First-principles data

| Formula | Symmetry | Theory | Volume [Å³ per atom] | observed |
|---|---|---|---|---|
| tetragonal AsZr2 | I4/mmm | MS-B86bl | 19.7 | - |
| orthorhombic BaCeO3 | Imma | r2SCAN | 17.2 | BaCeO3 (Pnma): volume = 17.01 Å³/atom (diffraction) |